DFT (r2SCAN) run on orthorhombic Y-Rh-Al compound YRhAl3 (space group Pnma, orthorhombic) finished: field gradient Vzz (Y) = 6.02 ×10²¹ V/m², field gradient's asymmetry (Y) = 0.50, field gradient Vzz (Rh) = -2.86 ×10²¹ V/m², field gradient's asymmetry (Rh) = 0.79
DFT (r2SCAN) run on rhombohedral magnesium lead sulfide Mg3Pb4S7 (space group R-3m, rhombohedral), under 6 GPa pressure finished: lattice constant a = 3.838 Å, lattice constant c = 68.78 Å, density = 6.392 g/cm³, mean distance to the nearest neighbour = 2.734 Å, shortest distance from S to its first shell of neighbours = 2.592 Å, longest distance from S to its first shell of neighbours = 2.898 Å
DFT (r2SCAN) run on orthorhombic calcium nickel germanide CaNiGe2 (space group Cmcm, orthorhombic) finished: rms displacement along one axis at 0 K (Ca) = 0.052 Å, rms displacement along one axis at 0 K (Ni) = 0.044 Å, rms displacement along one axis at 0 K (Ge) = 0.043 Å
DFT (r2SCAN) run on orthorhombic V-Rh compound VRh (space group Cmmm, orthorhombic), under uniaxial strain of -0.75% in the [010] direction finished: volume = 13.4 Å³/atom; vs experimental value: unstrained VRh (P4/mmm): volume = 13.58 Å³/atom (diffraction)
r²SCAN+rVV10 run on CsAuAmSe3 (space group Cmcm) finished: net magnetic moment = 0.00 μB/atom
r²SCAN+U run on orthorhombic BaSr3Cu8(BO3)8 (space group P222, orthorhombic) finished: calculated band gap = 2.04 eV
r²SCAN+rVV10 run on cubic Ca6Sn2NSe (space group Fm-3m, cubic) finished: permittivity at 633 nm (ε1) = 13, permittivity at 633 nm (ε2) = 3.8
PBE0 run on CaF2 (space group Fm-3m), O on F's site next to Y on Ca's site (remark: the host may rearrange around O_F–Y_Ca(+2)) finished: transition level above valence band (+2/+1) = 2.04 eV
r²SCAN+rVV10 run on CdTe (110) (F-43m) on top of Ba2CaWO6 (112) (I4/m) finished: work of separation = 0.70 J/m², shortest distance across = 2.17 Å, interface dipole = 0.94 eV
DFT (r2SCAN) run on monoclinic La-Pt-In compound La8PtIn2 (space group C2/m, monoclinic) finished: shear modulus = 15.6 GPa, Young's modulus = 41.6 GPa, Poisson ratio = 0.34, density = 7.24 g/cm³, hydrostatic bulk modulus = 42.4 GPa, universal anisotropy index = 0.68
r²SCAN+rVV10 run on TiC (100) (Fm-3m) on top of Co2B (110) (I4/mcm) finished: work of separation = 3.58 J/m², shortest distance across = 1.99 Å, contact potential = -0.25 eV
hybrid DFT (HSE06) run on amorphous O66.67Si33.33, Pt interstitial (remark: this method missed its lab check; a learned potential made the glass; HSE06 spreads holes too much in silica; often inside a band) finished: standard deviation over sites of the vertical level above valence band (charge +1 to +2) = 0.20 eV, standard deviation over sites of the vertical level above valence band (charge 0 to -1) = 0.55 eV
r²SCAN0 run on Heusler Pd2MnSn finished: spin moment of Mn = 4.49 μB; vs experimental value: ordered moment = 4.2 μB (for Mn)
DFT (r2SCAN) run on Ba2ErSbO6 (space group Fm-3m) finished: mean Bader basin volume (Ba) = 22.5 Å³, mean Bader basin volume (Er) = 12.0 Å³, mean Bader basin volume (Sb) = 8.7 Å³, mean Bader basin volume (O) = 13.7 Å³
hybrid DFT (HSE06) run on tetragonal lead neodymium sulfide PbNd2S4 (space group I-42d, tetragonal) finished: density = 6.36 g/cm³, energy above competing phases = 29 meV/atom
r²SCAN+U run on monoclinic strontium nickel fluoride SrNiF5 (space group C2/c, monoclinic) finished: quadrupole coupling size (Ni) = 36.6 MHz, highest NQR line (Ni) = 19.1 MHz